Crystal, Symmetry, System, measured, Functional, Remark, Result
CuNbO4, P-1, -, -, DFT-r2SCAN, -, V/N 11.3 Å³ per atom
CeSn, Pm-3m, -, -, DFT-PBEsol, -, V/N 27.3 Å³ per atom
MnO₃V-II, -, -, -, r2SCAN+U, -, theoretical min. direct gap 0.42 eV
Fe₂Pd, Fd3̄m, -, -, DFT-r2SCAN, -, μ_0M 1.77 T; Fermi-level spin polarization -53 %
NbSb₂(101̄) deposited on Rh(111), -, -, -, r2SCAN+rVV10, -, work of separation W_sep 2.61 J/m^2; minimum atom–atom distance between film and substrate 2.45 Å; CPD -0.47 eV
Sr2Rh2GeSi, P4mm, "neutral Si interstitial, 24-atom cell, from the pure elements", -, SevenNet-l3i5 (machine-learned potential), doubtful: it relaxed to a cell whose proportions differ from the given one's by over 8%, defect formation energy 0.91 eV
NiPtSn₂Ti₂, Pm, -, -, DFT-r2SCAN, -, "DOS effective mass m_d* of the conduction band 1.1 mₑ; effective density of states for electrons at T = 300 K 3e+19 per cm³; E_CB2 − E_CB1 0.24 eV; hole effective mass 1.8 mₑ; m*_DOS,h 2.9 mₑ; effective valence band density of states (300 K) 1.2e+20 per cm³"
Ni₃Rh₅, Cmmm, lattice fixed to that of Cu₅Ni₃, -, DFT-PBEsol, -, theoretical band gap 0.00 eV
α-ClCs, -, at the r2SCAN+rVV10 geometry, band gap = 8.3 eV, PBE0, -, theoretical min. direct gap 7.40 eV
Fe₇Ni, I4/mmm, -, -, PBEsol+SOC, -, net magnetization 2.17 μB/atom
F₆NO₂Sb, Cmmm, -, "a = 6.812, b = 7.352, c = 5.566 Å (150 K, X-ray diffraction, on the paper's own axes)", r2SCAN+D3(BJ), doubtful, a-axis lattice constant 6.795 Å; unit cell dimension b 6.843 Å; c-axis length 5.552 Å; mean nearest-neighbour (NN) spacing 1.664 Å
Cl₆In₃V, P2₁/c, -, -, r2SCAN+U+rVV10, -, V/N 26.4 Å³ per atom
O₄V₂Zn, I4₁/a, -, -, r2SCAN+U, -, bulk elastic modulus 188 GPa
WSi₂(001) deposited on Ca₄Al₆O₁₃(100), -, -, -, r2SCAN+rVV10, -, minimum atom–atom distance between film and substrate 1.65 Å; interface dipole potential 0.70 eV
Cu₃O₄P(0001) slab, P3̄m1, "3 O termination above 3 Cu, from the bulk band edges", -, DFT-HSE06, -, surface electron affinity (EA) 3.91 eV
GaHf₂Ni₂(101) slab, P4/mbm, 11.8 Å thick film, -, r2SCAN-L, -, electronic density of states near the Fermi level (within about 0.2 eV) 0.706 states/eV per atom
TlPb2Ni2V3O12, I41/acd, temperature: 300, -, "Boltzmann equation in PET-OMat, on a structure that the potential relaxed and DFT didn't", -, "coherence fraction κ_C/κ_L at 300 K (MLIP, BTE) 56.56 %; τ_4ph⁻¹/τ_tot⁻¹ for heat-carrying phonons at T = 300 K (machine-learned potential, Boltzmann equation) 17.1 %; cutoff MFP giving half of the total lattice thermal conductivity at 300 K by the BTE with a machine-learned force field 3.4 nm; a-axis lattice thermal conductivity at 300 K (BTE, machine-learned potential) 0.93 W/m-K; lattice thermal conductivity along the b axis at 300 K from the Boltzmann transport equation with a machine-learning potential 0.93 W/m-K; c-axis lattice thermal conductivity at 300 K from the Boltzmann transport equation with a machine-learned potential 0.71 W/m-K"
ordered ZnSe₀.₇₅Te₀.₂₅, P3m1, -, -, PBEsol+D3(BJ), doubtful: it includes the strain energy of another functional's geometry, E_form -0.50 eV/atom
AuLuO₂, R3̄m, "bands: hse06, direction: slowest, kelvin: 300, field: 300, length: 50", -, ensemble Monte Carlo (on r2SCAN's valleys corrected by HSE06), -, electron drift mobility along the applied field from Monte Carlo simulation (slowest direction) 60 cm²/(V s)
HgSnYb, P6₃mc, -, -, r2SCAN with spin–orbit coupling, "The undoped crystal's own electrons and holes change the coefficient by 10 μV/K or more up to 10²¹ per cm³ at 300 K, up to 10²¹ at 600 K and up to 10²¹ at 900 K, and the second set's often at heavier doping and lower temperature too. Those values, of which some even have their sign reversed, hang on the overlap, and on giving electrons and holes the same relaxation time. r2SCAN can close a real gap", intrinsic S at T = 300 K (DOS scattering model) -72 μV/K; intrinsic S at T = 600 K (DOS scattering model) -83 μV/K; intrinsic S at T = 900 K (DOS scattering model) -73 μV/K
CoIr₂Rh, I4̄m2, -, -, DFT-r2SCAN, -, "resistivity × MFP, worst axis 13.9 ×10⁻¹⁶ Ω m²"
BiIO₄, Pca2₁, -, -, r2SCAN+rVV10, -, bismuth phonon band centre 99 cm^-1; iodine phonon band centre 201 cm^-1; oxygen phonon band centre 381 cm^-1
MoNa₂O₄, Fd3̄m, -, -, DFT-r2SCAN, -, electron band mass 7.70 mₑ
BaCo₃H₂O₁₀V₂, R3̄m, -, -, r2SCAN+U and HSE06, -, wavenumber ν̃ of the most intense IR line 3127 cm^-1; integrated IR intensity (strongest peak) 8159 km/mol; total integrated IR intensity 19467 km/mol; frequency of the highest polar LO mode 3209 cm^-1
N₆YZr₄, Cmcm, -, -, DFT-r2SCAN, -, interband imaginary permittivity ε″ at 0.5 eV 8.1; interband imaginary permittivity ε″ at 0.75 eV 13; interband imaginary permittivity ε″ at 1 eV 11; interband imaginary permittivity ε″ at 1.25 eV 5.7; interband imaginary permittivity ε″ at 1.5 eV 2.6; interband imaginary permittivity ε″ at 2 eV 0.86
HfPd₂Sn, Pmmn, -, -, DFT-r2SCAN, -, Pd–Hf nearest-neighbor distance 2.78 Å; Pd–Sn nearest-neighbor distance 2.81 Å
Si-I, -, phosphorus at a substitutional site neighboring gold at a substitutional site, -, DFT-HSE06, -, "binding energy (energy released on pairing) for p-type limit, E_F = E_v 0.36 eV; binding energy (energy released on pairing) for E_F = E_v + E_g/2 0.83 eV; binding energy (energy released on pairing) for n-type limit, E_F = E_c 1.27 eV; binding energy (energy released on pairing) for neutral pair from neutral constituents 1.41 eV"
Ba₃S₅Zr(110) slab, I4/mcm, "BaS₂ termination above Ba₂Zr₂S₄, from the bulk band edges", -, DFT-HSE06, -, surface electron affinity (EA) 2.53 eV
CaBeMn3O8, R-3m, -, -, DFT-HSE06, -, maximum on-site magnetic moment 2.72 μ_B; μ_0M 0.00 T; energy change from FM to the most stable non-FM ordering -2 meV per magnetic atom
Ba₃Pd₈Pt, R3̄m, -, -, DFT-r2SCAN, -, Drude plasma energy ħΩ_p 2.37 eV; root-mean-square Fermi velocity 2.25 ×10⁵ m/s; ρ_0λ product 24.2 ×10⁻¹⁶ Ω m²; smallest intraband plasma frequency 1.69 eV; plasma frequency along the direction where it is highest 2.65 eV; ρλ along the most favorable axis 18.8 ×10⁻¹⁶ Ω m²
CuF₆Ru, P1̄, 600 K, -, DFT-r2SCAN, -, frequency at 50% cumulative lattice thermal conductivity 61 cm^-1; frequency at 90% cumulative lattice thermal conductivity 208 cm^-1
Ga₂MgYZn₂, P3̄m1, -, -, DFT-r2SCAN, -, number of electrons in occupied 4d states per Y atom 2.5; occupied Y 4d band center relative to the Fermi level -2.30 eV; number of electrons in occupied 3d states per Zn atom 9.9; occupied Zn 3d band center relative to the Fermi level -7.65 eV; number of electrons in occupied 4s states per Ga atom 1.4; occupied Ga 4s band center relative to the Fermi level -6.77 eV